Task: estimate the HSE06+D3 result for KTaO3 [Pm-3m].
Answer: isotropic shear modulus 142 GPa, isotropic Young's modulus 352 GPa, isotropic Poisson's ratio 0.236, elastic constant C11 497 GPa, elastic constant C12 84.4 GPa and elastic constant C13 84.4 GPa
When KTaO3 (Pm-3m) is measured, the shear modulus is 124 GPa, the Young's modulus is 316 GPa, the Poisson's ratio is 0.27, the C11 is 393.6 GPa and the C12 is 102.7 GPa (cubic perovskite, single crystal, Brillouin scattering).

Task: estimate the r2SCAN shifted to the HSE06 gap result for tetragonal praseodymium orthovanadate [I4_1/amd].
Answer: refractive index at long wavelengths 2.00, electronic permittivity 4.00, refractive index at 589 nm 2.05, birefringence at long wavelengths 0.162, birefringence at 589 nm 0.176 and Abbe number 29

Q: What does r²SCAN give for Ba2NbO(PO4)2F [P21]?
A: The elastic constant (C44) is 48.7 GPa, the elastic constant (C55) is 15.5 GPa, the elastic constant (C66) is 22.0 GPa, the elastic constant (C15) is 1.1 GPa, the elastic constant (C25) is 3.0 GPa and the elastic constant (C35) is 2.2 GPa.

Task: estimate the r2SCAN+rVV10 result for C8H17N3O4 [P2_1].
Answer: energy of formation -0.38 eV per atom